Formation energy, by material and method

### Mg2SiO4 (Pnma)
| source | value | notes |
|---|---|---|
| r2SCAN | -2.799 eV/atom | calculated |
| measured | -2172 kJ/mol, or -3.216 eV/atom | formation enthalpy, orthorhombic, 298 K |

### H2SeO3 (P212121)
| source | value | notes |
|---|---|---|
| r²SCAN+D4 | -0.908 eV/atom | calculated |
| r²SCAN+rVV10 | -0.919 eV/atom | calculated |
| measured | -126.5 kcal/mol, or -0.9143 eV/atom | formation enthalpy, 298 K |

### UBi2 (P4/nmm)
| source | value | notes |
|---|---|---|
| r²SCAN+rVV10 | -0.271 eV/atom | calculated |
| r2SCAN | -0.295 eV/atom | calculated |
| measured | -102.5 kJ/mol, or -0.3541 eV/atom | formation enthalpy, 298 K |

### rutile MnO2
| source | value | notes |
|---|---|---|
| r2SCAN | -2.008 eV/atom | calculated |
| PBE | -1.673 eV/atom | calculated |
| PBE+U | -1.677 eV/atom | calculated |
| PBEsol | -1.782 eV/atom | calculated |
| HSE06 | -1.626 eV/atom | calculated |
| measured | -520.3 kJ/mol, or -1.798 eV/atom | formation enthalpy, pyrolusite, 298 K |
| measured | -124.2 kcal/mol, or -1.795 eV/atom | formation enthalpy, pyrolusite, 298 K |
| measured | -520 kJ/mol, or -1.796 eV/atom | formation enthalpy, pyrolusite, 298 K |

### antifluorite K2ReCl6
| source | value | notes |
|---|---|---|
| PBEsol | -1.31 eV/atom | calculated |
| r2SCAN | -1.58 eV/atom | calculated |
| HSE06 | -1.458 eV/atom | calculated |
| PET-OMat-S (machine-learned potential) | -1.467 eV/atom | calculated |
| PBE | -1.329 eV/atom | calculated |
| measured | -1333 kJ/mol, or -1.535 eV/atom | formation enthalpy, solution thermochemistry |
| measured | -1310.4 kJ/mol, or -1.509 eV/atom | formation enthalpy, 298 K |

### triclinic H3BO3
| source | value | notes |
|---|---|---|
| r²SCAN+rVV10 | -1.633 eV/atom | calculated |
| measured | -1094.3 kJ/mol, or -1.6202 eV/atom | formation enthalpy, triclinic, 298 K |

### Bi2Ge2Te5 (P-3m1)
| source | value | notes |
|---|---|---|
| r2SCAN | -0.143 eV/atom | calculated |
| HSE06+D3 | -0.17 eV/atom | calculated |
| LDA | -0.15 eV/atom | calculated |
| measured | -210 kJ/mol, or -0.2418 eV/atom | formation enthalpy, powder, 298 K, EMF of concentration cells |

### YbNi (Pnma)
| source | value | notes |
|---|---|---|
| PBEsol | -0.263 eV/atom | calculated |
| r2SCAN | -0.26 eV/atom | calculated |
| measured | -56 kJ/mol, or -0.2902 eV/atom | formation enthalpy, direct reaction calorimetry |

### AmOBr (P4/nmm)
| source | value | notes |
|---|---|---|
| PBEsol | -2.68 eV/atom | calculated |
| r²SCAN+rVV10 | -2.804 eV/atom | calculated |
| r2SCAN | -2.761 eV/atom | calculated |
| measured | -887 kJ/mol, or -3.0644 eV/atom | formation enthalpy, 298 K |

### CrB-type HfAl (Cmcm)
| source | value | notes |
|---|---|---|
| PBEsol | -0.402 eV/atom | calculated |
| r²SCAN+rVV10 | -0.451 eV/atom | calculated |
| PET-OMat-S (machine-learned potential) | -0.392 eV/atom | calculated |
| r2SCAN | -0.454 eV/atom | calculated |
| PBE | -0.418 eV/atom | calculated |
| measured | -79.79 kJ/mol, or -0.4135 eV/atom | formation enthalpy, direct synthesis calorimetry |

### akimotoite (MgSiO3) (R-3)
| source | value | notes |
|---|---|---|
| r2SCAN | -2.96 eV/atom | calculated |
| PBE | -2.683 eV/atom | calculated |
| r²SCAN+rVV10 | -3.072 eV/atom | calculated |
| PBEsol | -2.868 eV/atom | calculated |
| HSE06 | -2.825 eV/atom | calculated |
| measured | -1490 kJ/mol, or -3.0875 eV/atom | formation enthalpy, ilmenite, 298 K |
| measured | -1486.6 kJ/mol, or -3.0815 eV/atom | formation enthalpy, ilmenite, 298.15 K |
| measured | -1509 kJ/mol, or -3.128 eV/atom | formation enthalpy, akimotoite, 298 K |

### B1 LiCl
| source | value | notes |
|---|---|---|
| PBE | -1.854 eV/atom | calculated |
| PBE0 | -1.955 eV/atom | calculated |
| LDA | -2.038 eV/atom | calculated |
| HSE06 | -1.945 eV/atom | calculated |
| vdW-DF2 | -2.133 eV/atom | calculated |
| measured | -408.27 kJ/mol, or -2.1157 eV/atom | formation enthalpy, powder, 298.15 K, solution calorimetry |

### löllingite (FeAs2)
| source | value | notes |
|---|---|---|
| PBEsol | -0.351 eV/atom | calculated |
| LDA | -0.323 eV/atom | calculated |
| PBE | -0.266 eV/atom | calculated |
| HSE06 | -0.021 eV/atom | calculated |
| r2SCAN | -0.134 eV/atom | calculated |
| measured | -44 kJ/mol, or -0.152 eV/atom | formation enthalpy, orthorhombic |
| measured | -86 kJ/mol, or -0.2971 eV/atom | formation enthalpy, powder, high-temperature calorimetry by Stolyarova |

### Dy2O3 (Ia-3)
| source | value | notes |
|---|---|---|
| r2SCAN | -3.911 eV/atom | calculated |
| PBE | -3.572 eV/atom | calculated |
| LDA | -3.932 eV/atom | calculated |
| PBEsol | -3.667 eV/atom | calculated |
| PBE0 | -3.742 eV/atom | calculated |
| measured | -1863 kJ/mol, or -3.862 eV/atom | formation enthalpy, C-type, 298.15 K |

### moschelite (HgI) (I4/mmm)
| source | value | notes |
|---|---|---|
| rev-vdW-DF2 | -0.445 eV/atom | calculated |
| vdW-DF3-opt2 | -0.225 eV/atom | calculated |
| r²SCAN+rVV10 | -0.295 eV/atom | calculated |
| r²SCAN+D3(BJ) | -0.479 eV/atom | calculated |
| SevenNet-0+D3(BJ) (machine-learned potential) | -0.474 eV/atom | calculated |
| measured | -121 kJ/mol for Hg2I2, or -0.31342 eV/atom | formation enthalpy, yellow, 298.16 K |
| measured | -28.91 kcal/mol for Hg2I2, or -0.3134 eV/atom | formation enthalpy, 298 K |
| measured | -121.3 kJ/mol for Hg2I2, or -0.3143 eV/atom | formation enthalpy, tetragonal |

### Ni3P (I-4)
| source | value | notes |
|---|---|---|
| LDA | -0.537 eV/atom | calculated |
| HSE06 | -0.491 eV/atom | calculated |
| PBEsol | -0.515 eV/atom | calculated |
| PBE | -0.45 eV/atom | calculated |
| PBE0 | -0.451 eV/atom | calculated |
| measured | -200.2 kJ/mol, or -0.5187 eV/atom | formation enthalpy, 298 K, relative to white phosphorus |